Calculated properties

SrNbP (space group P4/nmm) was studied in r2SCAN+rVV10, where its mean atomic volume equals 26.0 Å3/atom.

C$_{10}$H$_5$IO$_3$ (space group P$\bar{1}$) was studied in r2SCAN+rVV10, where its mean atomic volume equals 11.3 Å3/atom. As measured, it has a volume of 11.69 Å³/atom (100 K, diffraction).

NbMoO$_2$ (space group Pm) was studied in DFT (r2SCAN), where its mean atomic volume equals 12.7 Å3/atom.

Within DFT (r2SCAN), CaZr$_2$Ir$_2$ (space group P4/mbm) is found to have a mean atomic volume of 20.2 Å3/atom.